First-principles data

## Ba(BrO3)2 (C2/c)
r²SCAN+rVV10 results
E_f: -0.8 eV atom⁻¹
expt.: formation enthalpy = -752.7 kJ/mol (compiled standard thermochemical table)

## tetragonal Rh5CuIn4 (P4/mmm)
DFT-r2SCAN results
hyperbolic spectral bandwidth Δ(ħω): 0.00 eV
average interband contribution to Im(ε) in the 800–2500 nm range: 33

## orthorhombic Ba2MgP2 (Cmc21), hole transport
r²SCAN+SOC results
Seebeck coefficient at 300 K and a carrier concentration of 1e+18 cm⁻³: 470 μV/K
Seebeck coefficient at 300 K and a carrier concentration of 1e+19 cm⁻³: 277 μV/K
Seebeck coefficient at 300 K and a carrier concentration of 1e+20 cm⁻³: 121 μV/K
Seebeck coefficient at 300 K and a carrier concentration of 1e+21 cm⁻³: 58 μV/K

## monoclinic Mn3(PO4)2 (P21/c)
r²SCAN+U results
energy above hull (E_hull): 0.0 meV per atom
D_calc: 3.75 g/cm^3
expt.: Mn3(PO4)2 (phase not stated): density = 3.798 g/cm³ (X-ray cell)

## YSc2Ag4Si4 (Immm)
DFT-r2SCAN results
volume-normalised absorption cross-section of a small spherical particle in water over 400–700 nm: 13 μm²/μm³
volume-normalised absorption cross-section of a small spherical particle in water over 700–1350 nm: 5.0 μm²/μm³

## monoclinic CsGa(SeO3)2 (C2/m)
r²SCAN shifted to the HSE06 gap results
direct-transition absorption onset at α = 1 × 10⁴ cm⁻¹: 5.87 eV
calculated absorption onset relative to the band gap: 0.08 eV
direct-transition absorption onset at α = 10 × 10⁴ cm⁻¹: 6.08 eV
α_dir(589 nm): 0.00 per μm
ideal solar cell efficiency for a 0.5 μm thick absorber with direct absorption only: 0.0 %

## tetragonal La8Bi5Te (I-4)
r²SCAN+rVV10 results
Fermi-level density of states: 0.97 per eV per atom

## monoclinic LiCa5V3O9 (C2/m)
DFT-HSE06 results
E_f: -2.7 eV atom⁻¹

## YPt2O6 (P-31m)
DFT-r2SCAN results
unscreened plasma energy of the conduction electrons: 1.42 eV
minimum principal-axis bare plasma energy ħω_p,min: 1.14 eV
lowest plasmon energy: 0.90 eV
width of the transparent region above the plasmon frequency: 0.00 eV
total solar absorptance of an opaque surface: 80 %
daylight transmission at 10 nm thickness: 82 %

## B1 CaO, mobile electrons
HSE06+SOC results
Seebeck coefficient at 600 K and a carrier concentration of 1e+18 cm⁻³: -615 μV/K
Seebeck coefficient at 600 K and a carrier concentration of 1e+19 cm⁻³: -418 μV/K
Seebeck coefficient at 600 K and a carrier concentration of 1e+20 cm⁻³: -226 μV/K
Seebeck coefficient at 600 K and a carrier concentration of 1e+21 cm⁻³: -75 μV/K

## orthorhombic MgScTiCSn (Pmmm)
DFT-r2SCAN results
E_f: -0.6 eV atom⁻¹

## tetragonal Y6PdAl2 (P42/mnm)
DFT-r2SCAN results
shortest Y–Pd bond length: 2.98 angstrom
shortest Y–Al bond length: 3.13 angstrom

## fcc Al (110)/orthorhombic La4O4Se3 (100) stack
r²SCAN+rVV10 results
minimum atom–atom distance between film and substrate: 1.77 angstrom
interface dipole Δ: 0.0109 eV

## cubic CaMg2In (F-43m)
DFT-r2SCAN results
CIE 1976 lightness: 87
a* value: -4
yellowness (b*): -1
CIELAB chroma C*: 4

## zinc-blende BeTe (110)/tetragonal AlGaAs2 (100) [zincblende (110)]
r²SCAN+rVV10 with HSE06 band edges results
valence band discontinuity ΔE_v (positive if higher in the film): -0.109 eV
conduction band discontinuity ΔE_c (positive if higher in the film): 0.525 eV

## RbK2CrF6 (P21/c)
r²SCAN+U results
E_f: -3.1 eV atom⁻¹

## α-Ti3AlC2 (0001) deposited on orthorhombic Al4CO4 (110)
r²SCAN+rVV10 with HSE06 band edges results
remark: this method failed a lab check: a barrier's change between two metals on one substrate
barrier height Φ_Bn: 1.75 eV
barrier height Φ_Bp: 3.46 eV

## rhombohedral Zn5S4Te (R3m)
DFT-PBEsol results
min. optical phonon freq. at Γ (imag. as negative): 35.29 cm-1

## tetragonal ZrIr2Fe (P4/mmm)
DFT-r2SCAN results
remark: doubtful: it relaxed to a cell whose proportions differ from the given one's by over 8%
average volume per atom: 15 Å³ per atom

## alpha-Al2O3 (R-3c), Cl on O's site next to Ge on Al's site
PBE0 results
remark: the host may rearrange around Cl_O(-1)
E_bind for Cl_O[-] + Ge_Al[-] ⇌ (Cl_O–Ge_Al)[2-] (isolated defects minus complex): 2.21 eV

## rhombohedral La2IrBr (R-3m)
r²SCAN+rVV10 results
maximum ρλ over the transport axes: 147 ×10⁻¹⁶ Ω m²

## InGa2Sb3 (Cc)
r²SCAN+rVV10 results
dE_g/dP: 133 meV/GPa
calculated change in band gap per unit volumetric strain: -6.95 eV
calculated volume deformation potential of the minimum direct band gap: -6.95 eV
bulk modulus B: 52.3 GPa

## orthorhombic GaAl3N4 (Pmn21), hole transport
HSE06+SOC results
peak relaxation-time-normalized power factor at 300 K: 12 ×10¹⁰ W/(m K² s)
peak relaxation-time-normalized power factor at 600 K: 35 ×10¹⁰ W/(m K² s)
peak relaxation-time-normalized power factor at 900 K: 57 ×10¹⁰ W/(m K² s)

## HfS2/MoTeS heterobilayer
r²SCAN+rVV10 results
binding energy between the layers: 15.6 meV Å⁻²
interlayer spacing: 3.32 angstrom
interface dipole Δ: -0.00575 eV